Simulation summary

Formula & Symmetry & Case & Functional & Remark & Result & experimental value \\
\hline
Bi2CoRuO8 & #65 & - & r2SCAN+U & - & Cv(50 K) 37 J/(mol K); Cv(100 K) 102 J/(mol K); Cv(200 K) 192 J/(mol K); Cv(298 K) 238 J/(mol K); Cv(600 K) 281 J/(mol K); Cv(1000 K) 293 J/(mol K) & - \\
olivine-type NaSmGeO4 & - & - & r²SCAN & - & Cv(50 K) 25.2 J/(mol K); Cv(100 K) 65.1 J/(mol K); Cv(200 K) 112.7 J/(mol K); Cv(298 K) 136.5 J/(mol K); Cv(600 K) 162.4 J/(mol K); Cv(1000 K) 170.1 J/(mol K) & - \\
LuScV2Ge2 & I4mm & double counting: fixed, bands: pbesol, kelvin: 600 & PBEsol+DMFT at 600 K with a fixed double counting & - & percentage of magnetic-ion-derived states at the poorer edge of the DMFT gap Eg, reported as 0 if Eg is zero or set by a wide band 0.00 %; electronic heat capacity coefficient by DMFT 31.2 mJ/(mol K²) & - \\
AlN (aluminum nitride) & #136 & - & r²SCAN & - & Cv(50 K) 1.0 J/(mol K); Cv(100 K) 6.0 J/(mol K); Cv(200 K) 19.4 J/(mol K); Cv(298 K) 29.8 J/(mol K); Cv(600 K) 43.0 J/(mol K); Cv(1000 K) 47.2 J/(mol K) & AlN (P63mc): heat capacity = 29.84 J/(mol K) (300 K, handbook value) \\
PtV2S6 & C2/m & -1% uniaxial strain along [010] & PBEsol+DMFT & - & Sommerfeld coefficient γ 4.050 mJ/(mol K²) & - \\
CaMg2N2 (calcium magnesium nitride) & #164 & - & r²SCAN & - & phonon contribution to the entropy (T = 50 K) 2.5 J/(mol K); phonon contribution to the entropy (T = 100 K) 14.5 J/(mol K); phonon contribution to the entropy (T = 200 K) 51.5 J/(mol K); phonon contribution to the entropy (T = 298 K) 86.5 J/(mol K); phonon contribution to the entropy (T = 600 K) 162.5 J/(mol K); phonon contribution to the entropy (T = 1000 K) 223.5 J/(mol K) & - \\
Sc4HfZr & #15 & - & r²SCAN & - & E_hull 32 meV/atom; atomization energy per atom 4.67 eV atom⁻¹; electronic DOS g(EF) 0.98 per eV per atom; Sommerfeld constant without mass enhancement 13.86 mJ/(mol K²); ρ 5.15 g/cc; ΔHf (incl. SOC) 0.022 eV atom⁻¹ & - \\
CuC2N2S2 & #2 & - & PBEsol+DMFT & - & Sommerfeld coefficient γ 6.594 mJ/(mol K²) & - \\
LaOSe & #64 & - & r²SCAN & - & phonon contribution to the entropy (T = 50 K) 11.1 J/(mol K); phonon contribution to the entropy (T = 100 K) 33.0 J/(mol K); phonon contribution to the entropy (T = 200 K) 69.6 J/(mol K); phonon contribution to the entropy (T = 298 K) 95.4 J/(mol K); phonon contribution to the entropy (T = 600 K) 145.2 J/(mol K); phonon contribution to the entropy (T = 1000 K) 182.7 J/(mol K) & - \\
LiBaZr2F11 & #87 & - & r²SCAN & - & Cv(50 K) 56 J/(mol K); Cv(100 K) 142 J/(mol K); Cv(200 K) 261 J/(mol K); Cv(298 K) 314 J/(mol K); Cv(600 K) 357 J/(mol K); Cv(1000 K) 368 J/(mol K) & - \\
L12 trinickel silicide (Ni3Si) & - & - & r²SCAN & - & E_hull 0.0 meV/atom; atomization energy per atom 5.09 eV atom⁻¹; electronic DOS g(EF) 0.51 per eV per atom; Sommerfeld constant without mass enhancement 4.80 mJ/(mol K²); ρ 8.15 g/cc & density = 7.91 g/cm³ (X-ray) \\
Ti2In2N & #166 & - & r2SCAN+DMFT at 600 K with a fixed double counting & - & percentage of magnetic-ion-derived states at the poorer edge of the DMFT gap Eg, reported as 0 if Eg is zero or set by a wide band 0.00 %; electronic heat capacity coefficient by DMFT 7.5 mJ/(mol K²) & - \\
K3Ce3GeSe8 & R-3m & - & r2SCAN+rVV10 & - & E_hull 103 meV/atom; atomization energy per atom 4.36 eV atom⁻¹; electronic DOS g(EF) 0.99 per eV per atom; Sommerfeld constant without mass enhancement 35.1 mJ/(mol K²); ρ 4.42 g/cc & - \\
amorphous 20.5Al2O3-15.7TiO2-63.9TeO2 (mol%) & - & - & r2SCAN+rVV10 & a learned potential made the glass & vibrational entropy at 300 K 2.38 k_B per atom; E_ZPE 72.6 meV/atom & - \\
Ni4GaGe3 & Im-3m & - & PBEsol+DMFT & - & Sommerfeld coefficient γ 8.592 mJ/(mol K²) & - \\
La6Cu5Ga & #65 & - & r²SCAN & - & E_hull 60 meV/atom; atomization energy per atom 4.02 eV atom⁻¹; electronic DOS g(EF) 0.71 per eV per atom; Sommerfeld constant without mass enhancement 20.0 mJ/(mol K²); ρ 6.85 g/cc & - \\
Y2InGe2 & Cmmm & - & r²SCAN & - & E_hull 77 meV/atom; atomization energy per atom 4.41 eV atom⁻¹; electronic DOS g(EF) 0.36 per eV per atom; Sommerfeld constant without mass enhancement 4.25 mJ/(mol K²); ρ 6.20 g/cc & - \\
Mn12O5F19 & P1 & - & r2SCAN+U & - & E_hull 56 meV/atom; electronic DOS g(EF) 0.13 per eV per atom; Sommerfeld constant without mass enhancement 10.8 mJ/(mol K²); ρ 4.21 g/cc & - \\
Sc2Pd2Sn & #127 & - & r²SCAN & - & E_hull 0.0 meV/atom; atomization energy per atom 4.80 eV atom⁻¹; electronic DOS g(EF) 0.59 per eV per atom; Sommerfeld constant without mass enhancement 6.95 mJ/(mol K²); ρ 7.39 g/cc; ΔHf (incl. SOC) -0.897 eV atom⁻¹ & - \\
Sc3RhGa12 & #123 & - & r²SCAN & - & E_hull 90 meV/atom; atomization energy per atom 3.65 eV atom⁻¹; electronic DOS g(EF) 0.38 per eV per atom; Sommerfeld constant without mass enhancement 14.4 mJ/(mol K²); ρ 6.80 g/cc & - \\
Ca2AgAu6 & #164 & - & r²SCAN & - & E_hull 58 meV/atom; atomization energy per atom 3.56 eV atom⁻¹; electronic DOS g(EF) 0.46 per eV per atom; Sommerfeld constant without mass enhancement 9.63 mJ/(mol K²); ρ 12.15 g/cc; ΔHf (incl. SOC) -0.499 eV atom⁻¹ & - \\
HgF2 & Fm-3m & - & GGA-PBEsol & - & directionally averaged linear coefficient of thermal expansion (CTE) at 300 K 21.56 ×10⁻⁶ K⁻¹; mode-averaged Grüneisen parameter at T = 300 K 2.469; Cp(300 K) 72.45 J/(mol K); standard entropy at 298.15 K 100.26 J/(mol K) & - \\
BaSn2Te4 & #97 & - & r2SCAN+rVV10 & - & E_hull 98 meV/atom; atomization energy per atom 3.44 eV atom⁻¹; electronic DOS g(EF) 0.29 per eV per atom; Sommerfeld constant without mass enhancement 4.76 mJ/(mol K²); ρ 5.57 g/cc; ΔHf (incl. SOC) -0.691 eV atom⁻¹ & - \\
CaNiPd3Ga6 & #187 & - & PBEsol+DMFT & - & Sommerfeld coefficient γ 8.71 mJ/(mol K²) & - \\